Computed values

| compound | space group | system | method | remark | result | measured |
|---|---|---|---|---|---|---|
| BrOV | Pmmn | - | r2SCAN+U+rVV10 | - | electron mass (along b) 2.1 m_e; electron mass (along a) 5.3 m_e; electron mass (along c) 48 m_e | - |
| Br3FeK | Pnma | - | r2SCAN+U+rVV10 | - | magnetic moment 0.00 μB/atom | - |
| Cu3RhY4 | Pmm2 | - | r²SCAN | - | resistivity times mean free path along worst axis 44.2 ×10⁻¹⁶ Ω m² | - |
| Au3RbSi | R3m | +1.5% biaxial strain in the (11-20) plane, other dimensions held | N12 | - | lowest optical phonon at the zone centre (negative if imaginary) 35.94 cm⁻¹ | - |
| PdTi4Zn | Cmmm | - | HSE | - | volume 16.1 Å³/atom | - |
| Ca2CoPt3Si4 | P-4m2 | neutral cobalt on the platinum site (5-fold site), 30-atom cell, from the pure elements | HSE | doubtful: it includes the strain energy of another functional's geometry | formation energy 1.56 eV | - |
| Na3BiO(OH)4·2H2O | P-1 | - | r2SCAN+rVV10 | - | calculated band gap 4.57 eV | - |
| Cu2In2TeS3 | C2 | at 300 K | r²SCAN | - | lattice thermal conductivity within one 100 nm grain (a) 2.7 W/(m K); lattice thermal conductivity within one 100 nm grain (b) 2.6 W/(m K); lattice thermal conductivity within one 100 nm grain (c) 2.8 W/(m K) | - |
| AsS6Sb3(013) surface | Pmc21 | - | r2SCAN+rVV10 | - | surface energy 0.28 J/m2 | - |
| inverse perovskite La3NSn | - | - | r2SCAN+rVV10 | - | wavelength (dip in reflectance) 420 nm; reflectance (dip in reflectance) 40 % | - |
| Ruddlesden-Popper O4Sr2Ti | I4/mmm | +4.5% uniaxial strain along [110], other dimensions held | GLLB-SC | doubtful | hole mass (harmonic mean over directions) 2.240 m_e | - |
| PdS4Zr2 | Fd-3m | - | r²SCAN | - | interband ε2 (3 eV) 9.7; interband ε2 (5 eV) 6.6 | - |
| SrHCl(001) (P4/nmm)/Rb2HgO2(001) (I4/mmm) | - | - | r2SCAN+rVV10 | - | work of separation 0.203 J/m²; shortest distance across 3.34 Å; interface dipole 0.620 eV | - |
| N4Si2SrZn | I-4 | on the lattice of CaZnSi2N4 | r2SCAN+rVV10 | - | calculated smallest direct gap 2.853 eV | - |
| BSi2Ti6 | P-62m | spin-orbit: if heavy | isotropic Eliashberg theory in r2SCAN | - | superconducting temperature by isotropic Eliashberg theory 0.0 K | - |
| HfMoO4(110) surface | C2/m | top layer O, then Mo and, on the other side, top layer O, then Hf | r2SCAN+U | - | mean surface energy 1.48 J/m²; filled surface states above valence top 0.37 eV; mean tensile surface stress averaged over directions 1.1 N/m | - |
| BF7S | R3 | - | r2SCAN+rVV10 | - | volume 16.9 Å³/atom | BF7S (Pnma): volume 13.77 Å³/atom (diffraction) |
| cryolite-type CuF6Na3 | - | - | r²SCAN | - | site moments (Cu) 1.22 μB | - |
| ordered Mg0.5Zn0.5Se | Cm | magnesium vacancy, site 2a at 0 0 0, in the growth that favours it most | r2SCAN+rVV10 with HSE06 band edges | - | formation energy with Fermi level at valence band top (charge +4) 2.07 eV; formation energy with Fermi level at valence band top (charge +3) 1.35 eV; formation energy with Fermi level at valence band top (charge +2) 1.26 eV; formation energy with Fermi level at valence band top (charge 0) 2.66 eV; formation energy with Fermi level at valence band top (charge -1) 2.93 eV; formation energy with Fermi level at valence band top (charge -2) 4.53 eV | - |
| BiLa3O6 | P21/c | - | r²SCAN | - | volume 21.0 Å³/atom | - |
| barytocalcite Ba0.5Ca0.5CO3 | - | - | r2SCAN+rVV10 | - | formation energy -2.49 eV/atom | - |
| Al5CaMg7 | Imm2 | - | r²SCAN | - | mean Bader basin volume (Ca) 16.4 Å³; mean Bader basin volume (Mg) 9.8 Å³; mean Bader basin volume (Al) 36.2 Å³ | - |
| CsK2O2Pd | Pnnm | - | HSE | - | calculated least direct gap 1.90 eV | - |
| HfMo3S6Te2 | P3m1 | - | r2SCAN+D3(BJ) | - | density of states within about 0.4 eV of the Fermi level 0.171 states/eV per atom | - |
| NiS3SnZr | Cmcm | - | r2SCAN+rVV10 | - | sunlight absorbed by an opaque piece 58 %; daylight through a 10 nm film 27 %; width of hyperbolic range 0.00 eV; mean interband ε2 from 800 to 2500 nm 3.8 | - |
| KAgNpTe3 | Cmcm | - | r2SCAN+rVV10 | - | largest spin moment within a sphere 3.36 μB | - |
| Al3AuCdNiPd3 | Amm2 | - | r²SCAN | - | magnetic moment 0.00 μB/atom | - |
| Tl2Ba2Mg11Sb2F34 | P-1 | - | r²SCAN | - | formation energy -3.45 eV/atom | - |
| α-GeSe | Pnma | - | r2SCAN+D4 | - | exfoliation energy 26.8 meV/Å²; exfoliation energy without the dispersion term 13.4 meV/Å² | - |
| Hf2W | C2/m | - | GGA-PBEsol | - | lowest optical phonon at the zone centre (negative if imaginary) 63.60 cm⁻¹ | - |
| In2S5Zn2 | P63mc | at 300 K | r2SCAN+rVV10 | - | lattice thermal conductivity 3.3 W/(m K); isotopically pure lattice thermal conductivity 3.4 W/(m K); lattice thermal conductivity in 100 nm grains 2.3 W/(m K); lattice thermal diffusivity 1.9 mm²/s; isochoric heat capacity 1.73 MJ/(m³ K); heat capacity weighted anharmonic linewidth percent of frequency 3.6 | - |
| Cs2S4SiZn | Fddd | - | r2SCAN+rVV10 | - | mean Bader charge (Cs) 0.84 e; mean Bader charge (Zn) 0.91 e; mean Bader charge (Si) 2.69 e; mean Bader charge (S) -1.32 e | - |